First-principles data

When a film of hexagonal Pm(0001) on ζ-Fe2N-type W<sub>2</sub>C(101) is calculated with r2SCAN+rVV10, the work of separation per unit area is 4.01 J/m2, the shortest nearest-neighbor distance across the interface is 2.48 Å and the work function of Pm minus that of W<sub>2</sub>C is -1.11 eV.
When Mo2WSi3C6 in P3m1 is calculated with PET-OMat-S (machine-learned potential), the minimum optical phonon frequency ω<sub>min</sub> at the Γ point (imaginary modes negative) is 49.66 1/cm.
We ran SCAN on Al<sub>2</sub>B<sub>3</sub>N<sub>5</sub> in No. 119 (pressure: 5 GPa) and found that its V/N is 7.4 Å³ per atom.
When NiIr<sub>4</sub> in No. 87 is calculated with r2SCAN+SOC, the spin magnetization is 0.21 T.
When SrSnF<sub>6</sub> in No. 149 is calculated with WC, the enthalpy of formation is -3.05 eV per atom.
We ran r2SCAN+U on HoCu3Fe4O12 in Im-3 and found that its Cu–O nearest-neighbor distance is 1.87 Å, its Fe–O nearest-neighbor distance is 1.99 Å and its Ho–O nearest-neighbor distance is 2.56 Å.
We ran r2SCAN+rVV10 on PtSi<sub>2</sub>As<sub>4</sub> in No. 146 and found that its theoretical bandgap is 1.03 eV.
We ran r2SCAN+rVV10 on CaMn<sub>2</sub>Bi<sub>2</sub> in No. 164 and found that its root mean square atomic displacement (Ca, ∥ c, 298 K) is 0.119 Å, its root mean square atomic displacement (Ca, ⊥ c, 298 K) is 0.124 Å, its root mean square atomic displacement (Mn, ∥ c, 298 K) is 0.115 Å, its root mean square atomic displacement (Mn, ⊥ c, 298 K) is 0.123 Å, its root mean square atomic displacement (Bi, ∥ c, 298 K) is 0.107 Å and its root mean square atomic displacement (Bi, ⊥ c, 298 K) is 0.112 Å.
When Sr<sub>2</sub>Cu<sub>3</sub>AuGe<sub>4</sub> in No. 115 is calculated with DFT (r2SCAN) (remark: metallic, and in good metals electrons carry most of the heat), the Pugh ratio (K/G) is 2.23, the longitudinal elastic wave velocity (v<sub>l</sub>) is 4.16 km/s, the transverse speed of sound is 2.20 km/s, the average elastic wave velocity v<sub>m</sub> is 2.46 km/s, the θ<sub>D</sub> is 274 K and the minimum lattice contribution to the thermal conductivity is 0.67 W m⁻¹ K⁻¹.
We ran DFT (PBEsol) on ZrNbMn<sub>2</sub> in No. 225 and found that its magnetic moment is 0.10 Bohr magnetons per atom.
In experiments on Tm2Mn2O7 (Fd-3m), the highest zone-centre phonon is 597 cm⁻¹ (powder, Raman). We ran r2SCAN+U on Tm<sub>2</sub>Mn<sub>2</sub>O<sub>7</sub> in No. 227 (remark: without LO-TO splitting) and found that its highest-frequency Γ mode without LO–TO splitting is 728 1/cm.
Experiment gives UCo2Ge2 (I4/mmm) a volume of 15.81 Å³/atom (diffraction). When UCo<sub>2</sub>Ge<sub>2</sub> in No. 12 is calculated with DFT (r2SCAN), the V/N is 15.7 Å³ per atom.
We ran DFT (r2SCAN) on Sr<sub>2</sub>Pd<sub>3</sub>CuSn<sub>4</sub> in No. 115 and found that its unsigned quadrupole coupling constant (QCC) of Cu is 3.10 MHz and its highest nuclear quadrupole resonance frequency of copper is 1.55 MHz.
We ran DFT (r2SCAN) on a (010) slab of Ag<sub>2</sub>S in No. 63 (S termination above Ag) and found that its surface formation energy is 0.27 J/m2.
When Y<sub>12</sub>Ni<sub>6</sub>Te in No. 204 is calculated with DFT (r2SCAN), the density of states at the Fermi level is 0.91 per eV per atom.
When Ca<sub>2</sub>AgAs in No. 225 is calculated with HSE03 (remark: doubtful: the k-points may have missed a band edge, or a crossing of bands), the theoretical bandgap is 0.30 eV.